{"formula": "Na2Ti2As2O (I4/mmm, Z = 2)", "source": "measured", "volume of the unit cell [Å³]": 253}
{"formula": "GdSeF (PbFCl type, P4/nmm, Z = 2)", "source": "measured", "volume of the unit cell [Å³]": 109}
{"formula": "AgCd (cP2, Pm-3m, 2 atoms per cell, 293 K)", "source": "measured", "volume of the unit cell [Å³]": 37}
{"formula": "Hf2Co4P3 (P-62m, 36 atoms per cell, diffraction)", "source": "measured", "volume of the unit cell [Å³]": 456}
{"formula": "Tl2O (trigonal, R-3m, hexagonal axes, Z = 6)", "source": "measured", "volume of the unit cell [Å³]": 403}
{"formula": "Cs3Mo2O6F3 (Cs3Fe2F9 type, P63/mmc, Z = 2)", "source": "measured", "volume of the unit cell [Å³]": 534}
{"formula": "Y2MoSe3O12 (P-1, Z = 2, 298 K, diffraction)", "source": "measured", "volume of the unit cell [Å³]": 469}
{"formula": "ZrCr2 (C14, P63/mmc, 12 atoms per cell)", "source": "measured", "volume of the unit cell [Å³]": 185}
{"formula": "CaWO4 (scheelite, I41/a, Z = 4, 303 K, X-ray powder diffraction)", "source": "measured", "volume of the unit cell [Å³]": 313}
{"formula": "Cs2Hg3H2I8O (Cm, 32 atoms per cell, 296 K, diffraction)", "source": "measured", "volume of the unit cell [Å³]": 1170}
{"formula": "H4CSIN2 (C2/c, 72 atoms per cell, diffraction)", "source": "measured", "volume of the unit cell [Å³]": 1040}
{"formula": "Cu2As (Cu2Sb type, P4/nmm, 6 atoms per cell)", "source": "measured", "volume of the unit cell [Å³]": 85}
{"formula": "YReB4 (Pbam, Z = 4, single crystal, single-crystal X-ray diffraction)", "source": "measured", "volume of the unit cell [Å³]": 248}
{"formula": "NdAlO3 (R-3c, hexagonal axes, Z = 6, powder XRD)", "source": "measured", "volume of the unit cell [Å³]": 317}
{"formula": "ZrTe (Pnma, Z = 4, 293 K, diffraction)", "source": "measured", "volume of the unit cell [Å³]": 194}
{"formula": "LuOs2 (MgZn2 type (C14), P63/mmc, Z = 4)", "source": "measured", "volume of the unit cell [Å³]": 208}